DFT results

Ir2CeGe2 (P4/nmm, No. 129) was studied in GGA-PBE, where its maximum local magnetic moment equals 0.55 μ_B, its saturation magnetisation μ_0M_s equals 0.00 T, its Fermi-level spin polarization magnitude equals 0.0 % and its magnetic energy difference ΔE = E_other − E_FM (lowest-energy other order) equals -1 meV per magnetic atom.
B1 LaN was studied in r2SCAN meta-GGA, where its total magnetic moment per atom equals 0.0 μB per atom.
CaGaSiH (P3m1) (+3% biaxial strain in the (0001) plane, other dimensions held) was studied in GGA-PBEsol (remark: without LO-TO splitting), where its highest Γ-point phonon frequency equals 1144 cm-1.
Zn3Cd3S2Se2Te2 (Pm) (1 + 1 superlattice) was studied in r2SCAN meta-GGA (remark: doubtful: it includes the strain energy of another functional's geometry), where its enthalpy of formation equals -0.7 eV per atom.
Within RPBE+D3+SOC, rocksalt MgSe (+3% uniaxial strain along [110]) is found to have a cell volume per atom of 21 A^3/atom.
Within r2SCAN+rVV10, NiSrSi (Pnma, No. 62) is found to have a total magnetic moment per atom of 0.0 μB per atom.
MoMgN2 (P63/mmc, No. 194) was studied in GGA-PBE, where its calculated minimum direct energy gap equals 1.63 eV.
Within VASP (PBEsol), Ga-doped Ge (10^19.92 cm⁻³) grown at 800 °C (remark: in holes, at the solubility limit) is found to have a log₁₀(doping limit/cm⁻³) of 20.90.
Sr2ZnN2 (I4/mmm) (+0.75% biaxial strain in the (001) plane) was studied in GGA-PBEsol, where its cell volume per atom equals 19 A^3/atom. In experiments on unstrained Sr2ZnN2 (I4/mmm), the volume is 19.24 Å³/atom (diffraction).
Ca4In2N (Cmmm) was studied in r2SCAN+rVV10, from the optical spectrum, where its conduction-electron plasma energy equals 2.62 eV.
Within HSE06 hybrid DFT, RbGaTe2 (I4/mcm) is found to have a calculated minimum direct energy gap of 1.87 eV.
A Sb-for-Si substitution (Sb_{Si}) (site 1 of 2) in TiPt6Si2 (P3, No. 143) (1 in 6) was studied in GGA-PBE, where its density of states within about 0.4 eV of the Fermi energy equals 0.286 states/eV per atom.
ThSe3 (P21/m, No. 11) was studied in HSE06 hybrid DFT, where its calculated energy band gap equals 2.1 eV.
SnNi4Nb (F-43m, No. 216) was studied in PET-OMat-S (machine-learned potential), where its frequency of the lowest Γ-point optical mode (negative values denote imaginary frequencies) equals -42.49 cm-1.
The (210) surface of LuIrGa (Pnma) was studied in RPBE, where its E_a(CO(g) dissociative adsorption, RPBE) equals 0.75 eV, its ΔE‡(CO* dissociation, RPBE) equals 2.32 eV, its CO dissociation TS energy (RPBE) equals 0.75 eV, its RPBE molecular adsorption energy of CO equals -1.57 eV and its RPBE dissociative adsorption energy of CO (adjacent fragments) equals -0.06 eV.
Within PET-OMAD-S+D3(BJ) (machine-learned potential), an ultrathin sheet of Zn2NCl (R3m, No. 160) (3 layers) is found to have a cleaving energy of 0.5 J m-2.
Within r2SCAN meta-GGA, ZnSe2S (Ama2) (remark: without LO-TO splitting) is found to have a highest Γ-point phonon frequency of 345 cm-1.
AlLi3Br6 (R3, No. 146) was studied in r2SCAN+rVV10, where its density equals 3.84 g cm⁻³, its formation energy with respect to competing phases equals 47 meV per atom and its cohesive energy per atom equals 3.26 eV per atom.
Within TPSS, zincblende ZnS (-1.5% biaxial strain in the (001) plane) is found to have a m_e* of 0.18 m_e. Experimentally, unstrained ZnS (zincblende, F-43m) has an electron mass of 0.34 m_e (average mass at zone centre).
LiNO3 (R3m, No. 160) was studied in GGA-PBE (remark: doubtful), where its directional harmonic mean hole mass ⟨1/m_h*⟩⁻¹ equals 2.380 m_e.
Within r2SCAN meta-GGA, Fe7Co4Si5 (P-43m) is found to have a cell volume per atom of 11 A^3/atom.
Within r2SCAN meta-GGA, ordered Na0.75Li0.25 (Pm-3n, No. 223) is found to have a density of 0.94 g cm⁻³, a formation energy with respect to competing phases of 47 meV per atom, a cohesive energy per atom of 1.15 eV per atom and an electronic density of states at the Fermi level N(E_F) of 0.47 per eV per atom.
PdK2C2 (P-3m1, No. 164) was studied in GGA-PBE, where its calculated energy band gap equals 1.3 eV. Measurements on PdK2C2 (P-3m1) find an optical gap of 2.55 eV (at the absorption edge's inflection point, at an unstated temperature, by diffuse reflectance, on a powder).
Within PBEsol+DMFT at 600 K with a fixed double counting, paramagnetic, Al11Mn10Si9 (P4, No. 75) (double counting: fixed, kelvin: 600) is found to have a gap in the paramagnetic DMFT spectral function of 0.0 eV, a mass renormalisation factor within DMFT of 1.3, a Sommerfeld constant per formula unit calculated within DMFT of 51.9 mJ/(mol K²), a largest long-lived local moment along one axis in paramagnetic DMFT of 0.3 μ_B and a maximum root-mean-square z component of the instantaneous local moment in DMFT of 1.79 μ_B.